Calculated properties

1. tetragonal VTi<sub>2</sub>CN<sub>2</sub> in I4mm, at a pressure of 8 GPa: OFR2 calculated band gap 0.00 eV
2. VRh<sub>3</sub>(110) [Pm-3m]/Bi<sub>2</sub>Se<sub>3</sub>(0001) [R-3m]: r²SCAN+rVV10 with HSE06 band edges (remark: this method failed a lab check: a barrier's change between two metals on one substrate) hole barrier 0.76 eV
3. monoclinic yttrium gold silicide Y<sub>3</sub>Au<sub>4</sub>Si<sub>2</sub> in C2/m: DFT (r2SCAN) states at Fermi level with spin-orbit coupling 0.28 per eV per atom
4. hexagonal NbIrGa intermetallic in P-6m2: DFT (r2SCAN) mean interband ε2 from 800 to 2500 nm 7.5
5. monoclinic rubidium lithium thorium sulfide Rb<sub>2</sub>Li<sub>2</sub>ThS<sub>4</sub> in C2/m: r²SCAN+rVV10 distance to the next valence band 0.13 eV
6. Cs2PaSeI5 in I4mm: r²SCAN+rVV10 hole mass (in the ab plane) 2.5 m_e, hole mass (along c) 0.88 m_e
7. stannite-type SnHgCu<sub>2</sub>Te<sub>4</sub>, tellurium-site nitrogen (NTe), Δμ at the growth limit of lowest defect ΔH<sub>f</sub>: r²SCAN+rVV10 with HSE06 band edges formation energy with Fermi level at valence band top (charge 0) 3.37 eV, formation energy with Fermi level at valence band top (charge -1) 3.39 eV
8. rhombohedral potassium cadmium zinc phosphide KCd<sub>2</sub>Zn<sub>2</sub>P<sub>3</sub> in R-3m: hybrid DFT (HSE06) calculated band gap 1.06 eV
9. vertical ZrSe<sub>2</sub>/In2Se3-oct heterostructure of monolayers: r²SCAN+rVV10 with HSE06 band edges electron barrier from the lower sheet into the upper 0.438 eV
10. orthorhombic LaAuAl intermetallic in Pnma, (1 0 0) surface, outermost layer La, subsurface Al: DFT (r2SCAN) work function 2.20 eV
11. orthorhombic LaCuGa<sub>3</sub> intermetallic in Fmm2: MACE-MPA-0 (machine-learned potential) volume 19.6 Å³/atom; vs experiment: LaCuGa3 (I4mm): volume 19.17 Å³/atom (293 K, diffraction)
12. tetragonal ordered Sc<sub>0.5</sub>Al<sub>0.5</sub>N in I4<sub>1</sub>/amd, at a pressure of 12 GPa: DFT (PBEsol) calculated smallest direct gap 0.862 eV
13. Bi3CuO6 in P2/m, Cu 2p core level, reference: copper, in space group 225: DFT (r2SCAN) initial state part of the shift 1.06 eV
14. orthorhombic lithium nickel nitride Li<sub>4</sub>NiN<sub>2</sub> in Immm: DFT (r2SCAN) (remark: not the ground state) volume 12.3 Å³/atom
15. rhombohedral thallium holmium sulfide TlHoS<sub>2</sub> in R-3m, n-type conduction: hybrid DFT (HSE06) highest power factor over relaxation time (300 K) 14 ×10¹⁰ W/(m K² s), highest power factor over relaxation time (600 K) 38 ×10¹⁰ W/(m K² s), highest power factor over relaxation time (900 K) 72 ×10¹⁰ W/(m K² s)
16. trigonal hafnium nitride Hf<sub>24</sub>N<sub>23</sub> in P31m: DFT (r2SCAN) net moment 0.00 μB/atom
17. orthorhombic Al<sub>3</sub>Cu<sub>2</sub>NiHfSc<sub>2</sub> (0 1 0) in Amm2, d<sub>slab</sub> = 6.0 Å: hybrid DFT (HSE06) density of states within about 0.2 eV of the Fermi level 0.725 states/eV per atom
18. monoclinic SiSe<sub>2</sub> in P2<sub>1</sub>/c, silicon self-interstitial (Si<sub>i</sub>), Δμ at the growth limit of lowest defect ΔH<sub>f</sub>: r²SCAN+rVV10 with HSE06 band edges formation energy with Fermi level at valence band top (charge +3) 0.52 eV, formation energy with Fermi level at valence band top (charge +2) 0.16 eV, formation energy with Fermi level at valence band top (charge +1) 1.20 eV, formation energy with Fermi level at valence band top (charge 0) 2.28 eV, formation energy with Fermi level at valence band top (charge -1) 4.78 eV, formation energy with Fermi level at valence band top (charge -2) 7.59 eV
19. tetragonal iron cobalt boride Fe<sub>2</sub>CoB<sub>2</sub> in P4/mbm: DFT (r2SCAN) electrons per atom (filled shells, Fe 3d) 6.7, band centre from the Fermi level (filled shells, Fe 3d) -3.31 eV, electrons per atom (filled shells, Co 3d) 7.7, band centre from the Fermi level (filled shells, Co 3d) -3.04 eV, electrons per atom (filled shells, B 2p) 2.8, band centre from the Fermi level (filled shells, B 2p) -5.14 eV
20. monoclinic InAgTeSe in Cc, T = 300 K: r²SCAN+rVV10 lattice thermal conductivity (a) 0.99 W/(m K), lattice thermal conductivity (b) 0.84 W/(m K), lattice thermal conductivity (c) 1.1 W/(m K)
21. orthorhombic CeNiZn<sub>2</sub> intermetallic in Cmcm: DFT (r2SCAN) volume 17.4 Å³/atom
22. cubic NbRh<sub>4</sub>Al intermetallic in F-43m, cell parameters taken from NbCo<sub>4</sub>Al: DFT (r2SCAN) density of states within about 0.2 eV of the Fermi level 0.658 states/eV per atom, shear modulus (Hill average) 182.0 GPa, Young's modulus (Hill average) 498.5 GPa, elastic constant C11 834.6 GPa, elastic constant C12 536.4 GPa, elastic constant C44 208.0 GPa
23. Al<sub>2</sub>ZnO<sub>4</sub> spinel, aluminum-on-zinc antisite defect (AlZn), Δμ at the growth limit of lowest defect ΔH<sub>f</sub>: r²SCAN with HSE06 band edges formation energy with Fermi level at valence band top (charge +1) -3.84 eV, formation energy with Fermi level at valence band top (charge 0) 2.07 eV
24. monoclinic AuLa<sub>2</sub>As<sub>2</sub>O in C2/m, n-type conduction: r²SCAN + spin-orbit coupling (remark: The undoped crystal's own electrons and holes change the coefficient by 10 μV/K or more up to 10¹⁹ per cm³ at 300 K, up to 10²⁰ at 600 K and up to 10²⁰ at 900 K, and the second set's often at heavier doping and lower temperature too. Those values hang on the gap, and on giving electrons and holes the same relaxation time. r2SCAN usually makes a gap too narrow. HSE06 gives these bands a gap of 0.27 eV) Seebeck coefficient at 300 K (doping 1e+18 per cm³) -157 μV/K, Seebeck coefficient at 300 K (doping 1e+19 per cm³) -268 μV/K, Seebeck coefficient at 300 K (doping 1e+20 per cm³) -130 μV/K, Seebeck coefficient at 300 K (doping 1e+21 per cm³) -36 μV/K